Simulation summary

At the DD-RSH-CAM level, tetragonal gallium aluminum nitride Ga3AlN4 (space group No. 121) shows a theoretical minimum direct band gap of 4.085 eV. In the lab, Ga3AlN4 (alloy, P63mc) shows a band gap of 3.95 eV (film, 106 nm, 300 K, spectroscopic ellipsometry).